We ran r2SCAN+U on Na2BaCoV2O8 [P-3] and found that its formation energy from the elements is -2.45 eV per atom. When CdPb2HgSTe3 [Pm] is calculated with r2SCAN meta-GGA, the formation energy from the elements is -0.38 eV per atom. We ran r2SCAN+rVV10 on Na2PbHfCl8 [P2/m] and found that its formation energy from the elements is -1.95 eV per atom. We ran PET-MAD-S 1.6 (machine-learned potential) on Y4Au3Zn [P4/mmm] and found that its formation energy from the elements is -0.79 eV per atom. We ran rSCAN on LaAlTa2O8 [Cmmm] (remark: doubtful: it includes the strain energy of another functional's geometry) and found that its formation energy from the elements is -3.17 eV per atom. When Fe4Cu3Pt2 [Imm2] is calculated with DFT (PBEsol), the formation energy from the elements is -0.01 eV per atom. We ran r2SCAN meta-GGA on BaW2O6(TeO3) [Pnma] and found that its formation energy from the elements is -2.29 eV per atom. We ran r2SCAN+rVV10 on Ca4NH5 [P-3m1] and found that its formation energy from the elements is -0.69 eV per atom. When Nb3AlCN [P-3m1] is calculated with HSE06 hybrid DFT (remark: doubtful: it includes the strain energy of another functional's geometry), the formation energy from the elements is -0.78 eV per atom. When Sr2AuAl7 [P4mm] is calculated with r2SCAN meta-GGA, the formation energy from the elements is -0.41 eV per atom. We ran rSCAN on Ti6AgAu [F4132] (2 + 2 superlattice) (remark: doubtful: it includes the strain energy of another functional's geometry) and found that its formation energy from the elements is -0.19 eV per atom. We ran r2SCAN meta-GGA on Ta2GaAl [Cmcm] and found that its formation energy from the elements is -0.28 eV per atom. When CeHICl [P6_3mc] is calculated with r2SCAN+rVV10, the formation energy from the elements is -1.74 eV per atom. When Nd2Ti3O8Cl2 [Pbcn] is calculated with r2SCAN meta-GGA, the formation energy from the elements is -3.36 eV per atom. When ScZr2Rh [Immm] is calculated with r2SCAN meta-GGA, the formation energy from the elements is -0.46 eV per atom. When V4Ir [C2/m] is calculated with DFT (PBEsol), the formation energy from the elements is -0.32 eV per atom. When Sr2CaHgB4O10 [P-1] is calculated with r2SCAN meta-GGA, the formation energy from the elements is -2.67 eV per atom. When monoclinic copper germanium sulfide is calculated with MACE-MPA-0 (machine-learned potential), the formation energy from the elements is -0.33 eV per atom. When Cu2GeS3 (Cc) is measured, the formation enthalpy is -213.7 kJ/mol (298 K, EMF with Cu4RbCl3I2 solid electrolyte). When Au8In3 [C2/m] is calculated with r2SCAN meta-GGA, the formation energy from the elements is -0.14 eV per atom. We ran r2SCAN meta-GGA on Li2PtSb [F-43m] and found that its formation energy from the elements is -0.73 eV per atom. We ran r2SCAN meta-GGA on IrNiSi2 [Pmc21] and found that its formation energy from the elements is -0.61 eV per atom. We ran r2SCAN meta-GGA on V5Fe4B2 [Cmmm] and found that its formation energy from the elements is -0.32 eV per atom. We ran r2SCAN meta-GGA on TaCuAl2 [P4/mmm] and found that its formation energy from the elements is -0.29 eV per atom. When LaAu2Zn4 [Cmmm] is calculated with r2SCAN meta-GGA, the formation energy from the elements is -0.45 eV per atom.